Computed values

Crystal	Symmetry	System	lab value	Functional	Remark	Result
K$_2$Pm$_2$ZrS$_6$	C2/m	-	-	r2SCAN+rVV10	4f levels left out	theoretical minimum direct band gap 2.42 eV
CsKMnF4	I4mm	-	-	r2SCAN+U	-	ΔE$_{hull}$ 17 meV atom⁻¹; calculated density 3.91 g/cm³
Ca$_4$MgTe$_5$ (10-14) surface	R-3m	outermost layer Te (out of CaTe), subsurface Ca (out of CaTe), Te (out of CaTe), Ca (out of CaTe) and MgTe	-	r2SCAN+rVV10	-	surface energy 0.63 J/m2
CuPt-ordered InGaAs2	R3m	at 300 K	-	r2SCAN+rVV10	-	single-grain lattice thermal conductivity κ$_l$ (a axis, 100 nm grain) 9.3 W/m·K; b-axis lattice thermal conductivity of a single 100 nm grain 9.3 W/m·K; single-grain lattice thermal conductivity κ$_l$ (c axis, 100 nm grain) 6.9 W/m·K
Ti$_4$PtAg	P4/mmm	-	-	GGA-PBEsol	without LO-TO splitting	highest optical phonon frequency at Γ 319 1/cm
MgSc$_2$Pd$_3$	P4/mmm	at 2.5 GPa	-	HSE	-	volume 17.0 A^3/atom
SrBiMnFeO6	R3	-	-	r2SCAN+U shifted to the HSE06 gap	-	ordinary index n$_o$ at 589 nm (E ⊥ c) 2.80; refractive index for 589 nm light polarised parallel to the c-axis 2.79
NaLiWS$_4$	Cmcm	-	-	r2SCAN+rVV10 shifted to the HSE06 gap	-	theoretical absorption onset energy minus bandgap 0.32 eV; threshold energy for direct absorption of 10 per micrometer 3.04 eV; α at 589 nm (direct transitions only) 0.00 per μm; ideal solar conversion efficiency of a 0.5 micron thick PV cell without phonon-assisted absorption 7.6 %
LaRu2RhB2	Cmmm	-	-	r²SCAN	-	450 nm reflectance 47 %; 550 nm reflectance 44 %; 633 nm reflectance 50 %; 650 nm reflectance 51 %
beta-K2SO4-type rubidium molybdate	-	-	-	HSE	-	theoretical electronic band gap 6.15 eV
C$_{13}$H$_{10}$Cl$_5$NO	P-1	-	-	r2SCAN+rVV10	-	ΔE$_{hull}$ 269 meV atom⁻¹; cohesive energy of the solid 4.75 eV per atom; calculated density 1.74 g/cm³
zinc blende cadmium selenide	-	-	CdSe (P63mc): volume = 28.05 Å³/atom (diffraction)	DFT-LDA	-	volume 27.0 A^3/atom